Measured properties

| compound | volume of the conventional unit cell, measured |
|---|---|
| MnSi (P213, Z = 4) | 94.81 Å³, or 11.85 Å³ per atom |
| Na2TiF6 (P-3m1, 27 atoms per cell, diffraction) | 376 Å³, or 13.93 Å³ per atom |
| LuSF (P63/mmc, Z = 4, powder X-ray diffraction) | 223.4 Å³, or 18.62 Å³ per atom |
| Al2O3 (R-3c, hexagonal axes, 30 atoms per cell, diffraction) | 255.1 Å³, or 8.50 Å³ per atom |
| C10H10I2N2Pd (C2/m, 50 atoms per cell, 293 K, diffraction) | 684.2 Å³, or 13.68 Å³ per atom |
| ZrBe5 (CaCu5 type, P6/mmm, Z = 1) | 62.87 Å³, or 10.48 Å³ per atom |
| C2HF (P-1, 40 atoms per cell, 293 K, diffraction) | 448.4 Å³, or 11.21 Å³ per atom |
| Er3Al3NiGe2 (P-62m, Z = 1, 295 K, diffraction) | 167.9 Å³, or 18.65 Å³ per atom |